Zinc has no positive electron affinity: its atomic anion is unbound.

For phosphorus, the electron affinity is 72 kJ/mol.

Cerium's electron affinity is 58 kJ/mol.

For silicon, the electron affinity is 134 kJ/mol.

The electron affinity of the tellurium atom is 190 kJ/mol.

Potassium's electron affinity is 48 kJ/mol.